- Ti2CN [R-3m]: r²SCAN+DMFT at 600 K with a fixed double counting relative DMFT spectral weight of the magnetic ions at the poorer gap edge (taken as 0 for no gap or a gap set by a wide band) 0.00 %
- wurtzite magnesium telluride(10-10) slab: r2SCAN meta-GGA surface ionization potential (semilocal DFT) 6.20 eV, surface electron affinity (semilocal DFT) 3.04 eV
- C4H12Cl2CuN20 [P4nc]: r²SCAN+rVV10 energy above hull (E_hull) 229 meV atom⁻¹, cohesive energy of the solid 4.21 eV/atom, calculated density 2.05 g/cm^3
- YScAg2Sn2 [P3m1]: r2SCAN meta-GGA CIE L* 78, CIE a* 3, CIELAB yellow-blue coordinate b* 4, chroma in the CIE L*a*b* colour space 5
- Sr4Ti3O10 [I4/mmm], +1% biaxial strain in the (001) plane: r2SCAN meta-GGA wavenumber of the lowest-lying optical phonon at the Brillouin zone centre (negative if imaginary) -108.1 1/cm, relative permittivity ε_r (electronic contribution, averaged over directions) 5.090, n_avg (long-wavelength limit, mean over directions) 2.256, linear birefringence (e-ray index minus o-ray index) -0.028 [experiment: unstrained Sr4Ti3O10 (I4/mmm): electronic permittivity 4.7 (powder, infrared reflectivity fit)]
- Ti5Fe4Zn [P4/mmm]: r2SCAN meta-GGA incompressibility 150 GPa
- VPd2Cu [P4/mmm]: r2SCAN meta-GGA elastic Debye temperature θ_D 379.5 K
- Ti5Pd3 [P4/mmm]: r2SCAN meta-GGA calculated density 7.323 g/cm^3, mean distance to the closest neighbouring atom 2.757 Å, unit-cell parameter a 2.923 Å, unit-cell edge length c 14.83 Å, average distance from the Pd site to its first coordination shell 2.909 Å